First-principles data

- BiCu₃O₂(SeO₃)₂Cl (Pmmn): HSE06 hybrid DFT formation energy -0.88 eV/atom
- ErCuSi (P6₃/mmc): r2SCAN meta-GGA (remark: 4f moments left out) magnetic moment 0.00 μB/atom
- NbRh₅ (Cmmm): r2SCAN meta-GGA elastic constant (C44) 182 GPa, elastic constant (C55) 190 GPa, elastic constant (C66) 178 GPa
- monoclinic HfO₂, Ti–C defect pair (TiHf–CO): HSE06 hybrid DFT (remark: C_O–Ti_Hf(+6) may not be converged) metastable transition level above valence band (+6/+5) 2.51 eV, metastable transition level below conduction band (+6/+5) 3.18 eV
- LaC2 (Fmmm): vdW-DF2 density of states within about 0.4 eV of the Fermi level 0.364 states/eV per atom
- Ag₂NiMnO₄ (P2/m): r2SCAN+U mean on site force constant (Ag) 143 N/m, mean on site force constant (Ni) 226 N/m, mean on site force constant (Mn) 412 N/m, mean on site force constant (O) 217 N/m
- K₂SrOsO₆ (I4/m): r2SCAN meta-GGA mean Bader charge (K) 0.87 e, mean Bader charge (Sr) 1.64 e, mean Bader charge (Os) 3.02 e, mean Bader charge (O) -1.07 e
- stannite-type Cu₂HgSnSe₄: HSE06 + SOC electron effective mass 0.05 m_e
- VCoRhZn (P4mm): r2SCAN meta-GGA magnetic moment 0.00 μB/atom
- AuCd-type MoPt: r2SCAN meta-GGA lattice constant a 4.484 Å, lattice constant b 2.737 Å, lattice constant c 4.958 Å [experimental value: a = 4.475, b = 2.729, c = 4.914 Å (on the paper's own axes)]
- CsZn₂HP₂O₈ (Cmce), (110) facet, top layer O (out of PO), then O, P (out of PO) and O, from the bulk band edges: HSE06 hybrid DFT surface electron affinity 2.61 eV
- MgCdZn₂Te₄ (I4̄2m): the study of doping limits (r2SCAN, against HSE06's band edges) n-type doping limit below the conduction-band bottom 0.10 eV, p-type doping limit above the valence-band top -0.18 eV
- film of Pd(111) on Ta-ended ε-Fe2N-type Ta₂N(101̄1): r2SCAN+rVV10 (remark: this method failed its lab check) work of separation 5.27 J/m², work of adhesion (at most twice the metal's surface energy) 3.78 J/m², contact angle 0 degrees
- LaCrS₃ (Pnma), (010) facet, 7.5 Å thick layer: DFT (PBEsol) largest spin moment on one atom 2.665 μB
- Rb₂RuO₄ (Pnma): r2SCAN meta-GGA electron density of states mass 18 m_e, effective density of conduction states at 300 K 1.9e+21 per cm³, distance to the next conduction band of its spin 0.00 eV, hole density of states mass 20 m_e, effective density of valence states at 300 K 2.3e+21 per cm³, distance to the next valence band of its spin 0.00 eV
- Ag₃In₃Ga₈ (Immm): r2SCAN meta-GGA reflectance (450 nm) 81 %, reflectance (550 nm) 81 %, reflectance (633 nm) 81 %, reflectance (650 nm) 81 %
- Mg2Pd5Bi (Pbam): r2SCAN meta-GGA unscreened plasma energy of free electrons 3.60 eV, least unscreened plasma energy over polarisations 3.18 eV, plasmonic quality −ε1/ε2 at 633 nm 0.47, sunlight absorbed by an opaque piece 35 %, daylight through a 10 nm film 24 %, width of hyperbolic range 0.00 eV
- RbNb(AsO₄)₂ (C2/m): r2SCAN meta-GGA elastic constant (C44) 17.4 GPa, elastic constant (C55) 17.1 GPa, elastic constant (C66) 14.3 GPa, elastic constant (C15) -8.2 GPa, elastic constant (C25) -6.6 GPa, elastic constant (C35) -6.3 GPa
- Ca₄MgCdP₂As₂ (Cm): HSE06 hybrid DFT shortest distance from P to its first shell of neighbours 2.531 Å, longest distance from P to its first shell of neighbours 2.948 Å
- AgV(SO₄)₂ (R3̄): r2SCAN + SOC spin magnetisation 0.16 T
- Y3CoNi2 (Pnma): r2SCAN meta-GGA nearest neighbours (Co–Ni) 2.28 Å, nearest neighbours (Y–Co) 2.81 Å, nearest neighbours (Y–Ni) 2.82 Å
- RbKAuP (Ama2): MACE-MPA-0 (machine-learned potential) (remark: doubtful: it relaxed to a cell whose proportions differ from the given one's by over 8%) lowest optical phonon at the zone centre (negative if imaginary) 19.95 cm⁻¹
- Cs₃Ga₃SbAs₂H₃ (R3): PBE0-1/3 volume 25.7 Å³/atom
- KIF₄ (I4/mcm): r2SCAN shifted to the HSE06 gap refractive index at long wavelengths 1.60, electronic permittivity 2.56, refractive index at 589 nm 1.62, birefringence at long wavelengths 0.128, birefringence at 589 nm 0.137, Abbe number 35